When WS2 [P63/mmc] (temperature: 300) is calculated with r2SCAN+rVV10, the largest eigenvalue of κ_lat (r2SCAN, phonon BTE, T = 300 K) is 202.37 W/mK, the r2SCAN-BTE orientationally averaged lattice thermal conductivity at 300 K in the isotopically pure limit is 186.57 W/mK, the r2SCAN BTE 4ph share of heat-carrying phonon scattering at T = 300 K is 4.4 %, the phonon mean-free-path at a normalised accumulated thermal conductivity of 0.5 at 300 K (Peierls–Boltzmann equation, r²SCAN) is 371.7 nm, the lattice thermal conductivity along the a axis at 300 K from the Boltzmann transport equation with r2SCAN is 202.37 W/mK and the κ_L along b at 300 K (r2SCAN, phonon BTE) is 202.37 W/mK. When it is measured, the thermal conductivity is 124 W/(m K) (in the basal plane, 295 K).